Computed values

- CuPt-ordered In0.5Al0.5P in R3m, at 1.5 GPa: RS-DDH calculated band gap 1.9 eV; vs expt.: In0.5Al0.5P (alloy, F-43m): smallest direct gap = 2.69 eV (film, 5 K)
- K3CdNp2O9 in P-3m1: DFT-HSE06 calculated band gap 2.2 eV